DFT results

rhombohedral Sr₄HgSn₂ [R-3m] by DFT-r2SCAN => hole mass (in the ab plane) 0.50 m_e, hole mass (along c) 0.16 m_e
Ti6InSn [Pm-3] by DFT-r2SCAN => bulk modulus 112 GPa
InP/In₀.₅Al₀.₀₆₂₅Ga₀.₄₃₇₅As interface, pseudomorphic on InP(001) by HSE06+SOC => electron barrier from the first layer into the second -0.235 eV, hole barrier from the first layer into the second -0.407 eV, calculated first layer's gap 1.384 eV, calculated second layer's gap 0.742 eV
orthorhombic LaCu₃Al₅ [Cmcm] by DFT-r2SCAN => states at the Fermi level per eV per atom of its element (La 5d) 0.51, states at the Fermi level per eV per atom of its element (La 4f) 0.068, states at the Fermi level per eV per atom of its element (Cu 3d) 0.037, states at the Fermi level per eV per atom of its element (Al 3p) 0.16
orthorhombic Sc₃NiZn [Cmcm] by DFT-r2SCAN => states at the Fermi level 0.70 per eV per atom
spinel ZnCr₂Se₄, absolute temperature 300 K by DFT-r2SCAN => median free path (heat carriers) 130 nm, median speed (heat carriers) 2.5 km/s, median lifetime (heat carriers) 39 ps
rhombohedral Ca₃Ni₂Zn₇ [R-3m] by DFT-r2SCAN => permittivity at 633 nm (ε1) -8.7, permittivity at 633 nm (ε2) 14
orthorhombic BaLaCuSe₃ [Cmcm] by r²SCAN+rVV10 => shear modulus 19.2 GPa, Young's modulus 50.6 GPa, Poisson ratio 0.32, density 5.80 g/cm³, hydrostatic bulk modulus 46.5 GPa, universal anisotropy index 4.5
tetragonal gold(I) chloride [I4₁/amd] by HSE06+SOC => undoped Seebeck coefficient (a, 900 K) -865 μV/K, undoped Seebeck coefficient (c, 900 K) -282 μV/K
cubic Laves phase NdPt₂ by DFT-r2SCAN => volume 19 Å³/atom; vs experiment: volume = 18.98 Å³/atom (diffraction)
trigonal Ba₂NiPtS₆ [P3m1] by DFT-PBEsol => density of states within about 0.2 eV of the Fermi level 0.134 states/eV per atom
tetragonal AgCNH₂S₂ [I-42d] by DFT-r2SCAN => bulk over shear modulus 2.24, longitudinal sound speed 4.01 km/s, transverse sound speed 2.12 km/s, mean sound speed 2.37 km/s, Debye temperature 294 K, minimum lattice thermal conductivity 0.79 W/(m K)
monoclinic SrBiCuS₃ [P2₁/m] by DFT-r2SCAN => energy above hull 15 meV/atom, cohesive energy 3.86 eV/atom, density 5.32 g/cm³, formation energy with spin-orbit coupling -0.992 eV/atom
orthorhombic Cu₂SiSeS₂ [Imm2], S_{Se}, growth conditions giving the lowest defect formation energy by r²SCAN with HSE06 band edges => formation energy with Fermi level at valence band top (charge 0) 0.15 eV, formation energy with Fermi level at valence band top (charge -1) 1.88 eV, formation energy with Fermi level at valence band top (charge -2) 3.49 eV
tetragonal Rh₂Pt (100) [I4/mmm], t_film = 5.4 Å by DFT-PBEsol => surface energy 2.7 J/m2
AgFeCr2O8 [P-3m1] by r²SCAN+U => energy of formation -1.5 eV/atom
tetragonal dimanganese boride by rVV10 => spin moment of Mn 1.03 μB, spin moment of B 0.00 μB
F-43m GaAs(110) on I4/mmm Ba2ZnN2(101), fit 3 by r²SCAN+rVV10 with HSE06 band edges => valence offset (film less substrate) -0.701 eV, conduction offset (film less substrate) -0.578 eV
cubic Cs₂KVBr₆ [Fm-3m], ferromagnetic by PBEsol+SOC (remark: doubtful: the average over energy may be far from the value at the Fermi level itself, and can even change the other way) => density of states within about 0.4 eV of the Fermi level 0.412 states/eV per atom
tetragonal CuAu₂NbTe₄ [P-42m], temperature: 600, bands: hse06, carriers: electrons, doping: 19 by perturbation theory (r²SCAN) => electronic permittivity, as AMSET was given it 9.5
triclinic Sb₈Se₃S₉ [P-1], Te_{Sb}, most favourable growth environment for this defect, position 2i, (x, y, z) = (0.05, 0.47, 0.35) by r²SCAN+rVV10 with HSE06 band edges => formation energy with Fermi level at valence band top (charge +1) -0.40 eV, formation energy with Fermi level at valence band top (charge 0) 0.94 eV, formation energy with Fermi level at valence band top (charge -1) 1.50 eV
Mg2AuN [R-3m] by DFT-r2SCAN => states at Fermi level with spin-orbit coupling 0.17 per eV per atom
indium phosphide, Ba_{In} by DD-RSH-CAM => emission width at 300 K (hole capture at charge -1) 0.33 eV
monoclinic SrCoC [P2₁/c] by DFT-r2SCAN => colour CIELAB (L*) 73, colour CIELAB (a*) -1, colour CIELAB (b*) 4, colour CIELAB (C*) 4
Cu2S [P43212], Cl on S's site by r²SCAN with HSE06 band edges => transition level above valence band (+1/0) 1.56 eV, transition level below conduction band (+1/0) 0.17 eV, transition level above valence band (0/-1) 1.71 eV, transition level below conduction band (0/-1) 0.02 eV
MoSi2N4 on BiClTe by HSE06 with r²SCAN's spin-orbit shift => calculated upper sheet's gap 2.40 eV
Pb3O4 [P42/mbc], on the r2SCAN structure by G0W0 from r²SCAN, plus r²SCAN's shift by spin-orbit coupling => calculated least direct gap 2.53 eV
cubic sodium thioantimonite [P2₁3] by DFT-r2SCAN => shear modulus 13.0 GPa, Young's modulus 33.3 GPa, Poisson ratio 0.28, density 2.93 g/cm³, hydrostatic bulk modulus 25.1 GPa, universal anisotropy index 0.00
monoclinic BaFe(AsO₄)₂ [C2] by r²SCAN+U => field gradient Vzz (As) 6.79 ×10²¹ V/m², field gradient's asymmetry (As) 0.41, quadrupole coupling size (As) 51.1 MHz, highest NQR line (As) 26.3 MHz
C15 CaAl2 [Fd-3m] by DFT-r2SCAN => plasma energy 6.0 eV, root mean square Fermi speed 0.85 ×10⁶ m/s, coupling weighted logarithmic mean phonon energy 25 meV, coupling weighted root mean square phonon energy 26 meV, lambda times mean square phonon energy 230 meV², phonon energy below which half of lambda lies 26 meV
P63/mmc Ta2AlC(0001) on Pnma BiCuS2(001) by r²SCAN+rVV10 with HSE06 band edges (remark: this method failed a lab check: a barrier's change between two metals on one substrate) => electron barrier 0.135 eV, hole barrier 1.07 eV
hexagonal Zr₂Pd₃Al [P6₃/mmc] by DFT-r2SCAN => energy of formation -0.7 eV/atom